Computed values

Formula, Symmetry, Method, R2SCAN gap with the coupling [eV], experiment
C3H5N3O8, Cmc21, r2SCAN + SOC, 4.06, -
ZrSnF₆, "Cmme, orthorhombic", r2SCAN + SOC, 4.52, -
Ac₂SnI₂, "R3̄m, rhombohedral", r2SCAN + SOC, 0.48, -
AgSO₃F (silver fluorosulfate), "C2/m, monoclinic", r2SCAN + SOC, 3.16, -
WCl₆ (tungsten hexachloride), "P3̄m1, trigonal", r2SCAN + SOC, 1.61, -
SrLu₂O₄ (strontium lutetium oxide), "Pnma, orthorhombic", r2SCAN + SOC, 3.87, -
Ba₄Mg₃H₁₄, "P6̄2m, hexagonal", r2SCAN + SOC, 3.12, -
FrUSbO6, Imma, r2SCAN + SOC, 1.70, -
C₁₄H₈N₂S₂, "P2₁/c, monoclinic", r2SCAN + SOC, 2.28, -
K2CdZr3S8, R3m, r2SCAN + SOC, 1.45, -
LiInBr₄, "P4̄2c, tetragonal", r2SCAN + SOC, 3.26, -
KRhTe₂, "R3̄m, rhombohedral", r2SCAN + SOC, 0.42, -
K₃TeF, "Pm3̄m, cubic", r2SCAN + SOC, 3.01, -
Rb3P6N11, P4132, r2SCAN + SOC, 4.50, -
Zn₃TeS₂, "Cc, monoclinic", r2SCAN + SOC, 1.95, -
CDO-type zeolite silica, "Cmcm, orthorhombic", r2SCAN + SOC, 6.28, SiO2 (amorphous): band gap 8.9 eV (approximate)
Hg₂CdS₃, "Cmc2₁, orthorhombic", r2SCAN + SOC, 0.42, -
CaZn₂As₂, "P3̄m1, trigonal", r2SCAN + SOC, 0.78, -
RbAuThSe₃, "Cmcm, orthorhombic", r2SCAN + SOC, 1.95, -
Sn2SeI2, R-3m, r2SCAN + SOC, 0.74, -
Li₂CaHfCl₈, "P1̄, triclinic", r2SCAN + SOC, 3.99, -
FrAsCl₆, "C2/c, monoclinic", r2SCAN + SOC, 1.57, -
K₂AgPaSe₄, "P2/m, monoclinic", r2SCAN + SOC, 0.50, -
Mg₂GaSbN₄, "Pmn2₁, orthorhombic", r2SCAN + SOC, 1.86, -
La₃Au₃Bi₄, "I4̄3d, cubic", r2SCAN + SOC, 0.37, -
Tl3Y2SbSe6, C2/m, r2SCAN + SOC, 0.69, -
SrMgPaN₃, "P2₁/m, monoclinic", r2SCAN + SOC, 2.06, -
Ba₂MgPoO₆, "Fm3̄m, cubic", r2SCAN + SOC, 1.07, -
CuIn3P2S2, P-4m2, r2SCAN + SOC, 0.27, -
AgBiCr₂O₈, "I4̄, tetragonal", r2SCAN + SOC, 1.35, -
SrZnPH, "P4/nmm, tetragonal", r2SCAN + SOC, 1.10, -
Sr₅Nb₄O₁₅, "P3̄m1, trigonal", r2SCAN + SOC, 3.13, "Sr5Nb4O15 (P-3c1): band gap 4.04 eV (powder, diffuse reflectance onset)"